{"formula": "Bi2KCs2Cl9", "sg": "P321, No. 150", "xc": "r2SCAN+rVV10", "energy of formation [eV/atom]": -1.75}
{"formula": "NaLaS2", "sg": "R-3m", "xc": "r2SCAN", "calculated smallest direct gap [eV]": 3.335}
{"formula": "K4ZnF6", "sg": "R-3c", "xc": "r2SCAN shifted to the HSE06 gap", "refractive index at 589 nm (across c)": 1.42, "refractive index at 589 nm (along c)": 1.43}
{"formula": "LiRaCuF6", "sg": "P312", "xc": "r2SCAN shifted to the HSE06 gap", "onset of direct absorption at 1 per μm [eV]": 4.14, "calculated onset above band gap [eV]": 0.06, "onset of direct absorption at 10 per μm [eV]": 4.62, "direct absorption at 589 nm [per μm]": 0.00, "efficiency of an ideal solar cell 0.5 μm thick by direct absorption [%]": 0.0}
{"formula": "kotulskite (palladium monotelluride)", "xc": "HSE06", "volume [Å³/atom]": 21.4, "observed": "volume 21.17 Å³/atom (diffraction)"}
{"formula": "RuO2 (ruthenium oxide)", "sg": "Pbcn, No. 60", "xc": "r2SCAN", "shear modulus [GPa]": 99.0, "Young's modulus [GPa]": 262, "Poisson ratio": 0.33, "density [g/cm³]": 7.12, "hydrostatic bulk modulus [GPa]": 244, "universal anisotropy index": 1.1, "observed": "RuO2 (rutile, P42/mnm): bulk modulus 270 GPa (isothermal); RuO2 (tetragonal, P42/mnm): density 6.97 g/cm³ (relative density)"}
{"formula": "ordered Ge0.4375Si0.5625", "sg": "P1, No. 1", "xc": "r2SCAN", "gap slope with pressure [meV/GPa]": -17.5, "calculated gap slope with log volume [eV]": 1.51, "calculated least direct gap slope with log volume [eV]": 1.72, "hydrostatic bulk modulus [GPa]": 86.0}
{"formula": "TlMnTiCl6", "sg": "Cc", "xc": "r2SCAN+U+rVV10", "calculated band gap [eV]": 1.66}
{"formula": "Mg4Nb2O9", "sg": "P3", "xc": "r2SCAN", "hole mass (harmonic mean over directions) [m_e]": 1.546, "energy relative to the P-3c1 order [meV/atom]": 104.6}
{"formula": "ZrMgBaSe4", "sg": "P4/nbm, No. 125", "case": "(001) in-plane biaxial strain of +2.4%", "xc": "HSE06", "lowest optical phonon at the zone centre (negative if imaginary) [cm⁻¹]": 36.99}
{"formula": "GaNb4Te8", "sg": "R3m", "xc": "r2SCAN+rVV10 shifted to the HSE06 gap", "calculated onset above band gap [eV]": 0.21, "onset of direct absorption at 10 per μm [eV]": 1.01, "direct absorption at 589 nm [per μm]": 21, "efficiency of an ideal solar cell 0.5 μm thick by direct absorption [%]": 20.0}
{"formula": "SnGaMg", "sg": "I4mm, No. 107", "xc": "r2SCAN", "elastic constant (C11) [GPa]": 71.8, "elastic constant (C12) [GPa]": 44.2, "elastic constant (C13) [GPa]": 36.9, "elastic constant (C33) [GPa]": 82.4, "elastic constant (C44) [GPa]": 5.3, "elastic constant (C66) [GPa]": 2.6}
{"formula": "Pt3Ir gate electrode on a-SiO2", "xc": "r2SCAN with HSE06 band edges", "remark": "a learned potential made the glass; doubtful", "hole barrier [eV]": 4.086}
{"formula": "PdAs2(100) contact on NaLuS2(10-14)", "xc": "r2SCAN+rVV10 with HSE06 band edges", "remark": "this method failed a lab check: a barrier's change between two metals on one substrate", "electron barrier [eV]": 1.65, "hole barrier [eV]": 1.59}
{"formula": "NdScO3", "sg": "Pnma", "xc": "BEEF-vdW", "elastic constant C33 [GPa]": 267, "elastic constant C44 [GPa]": 84.0, "elastic constant C66 [GPa]": 98.2}
{"formula": "C4H2N5O6Rb", "sg": "Pc, No. 7", "xc": "r2SCAN+rVV10", "electrons per atom (filled shells, N 2p)": 2.7, "band centre from the valence band top (filled shells, N 2p) [eV]": -5.07, "electrons per atom (filled shells, H 1s)": 0.5, "band centre from the valence band top (filled shells, H 1s) [eV]": -6.99}
{"formula": "(H3O)SO3Cl", "sg": "Pnma", "xc": "r2SCAN+rVV10", "calculated least direct gap [eV]": 5.10}
{"formula": "Lu2ZnIn", "sg": "I4/mmm", "xc": "optB88-vdW", "density of states within about 0.4 eV of the Fermi level [states/eV per atom]": 0.637}
{"formula": "CaMg2Au4", "sg": "Immm", "xc": "r2SCAN", "unscreened plasma energy of free electrons [eV]": 5.45, "least unscreened plasma energy over polarisations [eV]": 5.07, "lowest plasmon [eV]": 8.71, "plasmonic quality −ε1/ε2 at 633 nm": 1.2, "sunlight absorbed by an opaque piece [%]": 28, "daylight through a 10 nm film [%]": 33}
{"formula": "Pd8Si2Sb", "sg": "C2/m, No. 12", "xc": "r2SCAN", "volume [Å³/atom]": 15.3}
{"formula": "V11NiSr2O22", "sg": "Pm, No. 6", "xc": "r2SCAN+U", "nearest neighbours (V–O) [Å]": 1.75, "nearest neighbours (Ni–O) [Å]": 1.89, "nearest neighbours (Sr–O) [Å]": 2.69}
{"formula": "CoKO2", "sg": "I-42d, No. 122", "xc": "r2SCAN+U", "distance to the next valence band of its spin [eV]": 0.70}
{"formula": "TaTi", "sg": "P21/m, No. 11", "xc": "r2SCAN", "shear modulus [GPa]": 49.2, "Young's modulus [GPa]": 133, "Poisson ratio": 0.35, "density [g/cm³]": 10.8, "hydrostatic bulk modulus [GPa]": 146, "universal anisotropy index": 0.19}
{"formula": "Zr2Hf2As", "sg": "P-3m1, No. 164", "xc": "BLYP", "lowest optical phonon at the zone centre (negative if imaginary) [cm⁻¹]": 59.30}